Q: What does DD-r2SCANH with spin-orbit coupling give for Ga2 S1 Si1 in No. 122?
A: The calculated band-gap energy is 2.16 eV.

Task: estimate the HSE06 hybrid DFT result for F5 K1 Na1 Sc1 in No. 15.
Answer: calculated band-gap energy 8.77 eV

Q: What does HSE06 hybrid DFT give for Tl2SrMgCl6 in R-3?
A: The calculated band-gap energy is 5.27 eV.

Task: estimate the HSE06 hybrid DFT result for P2 Zn1 in No. 194.
Answer: calculated band-gap energy 0.00 eV
As measured, P2 Zn1 (P43212) has a band gap of 2.1 eV (single crystal, indirect gap).

Task: estimate the HSE06 hybrid DFT result for Ca1 Cl1 O2 Tl1 in No. 11.
Answer: calculated band-gap energy 3.15 eV

Q: What does r2SCAN+rVV10 give for SrBiTiO3F3 in Pc?
A: The calculated band-gap energy is 3.55 eV.

Task: estimate the r2SCAN+rVV10 result for Cl4 Re1 Te2 in No. 82.
Answer: calculated band-gap energy 2.37 eV

Q: What does DD-r2SCANH give for AgInSe2 in P42/m (-0.5% uniaxial strain along [100])?
A: The calculated band-gap energy is 3.96 eV.
Measurements on unstrained AgInSe2 (I-42d) find a band gap of 1.2 eV.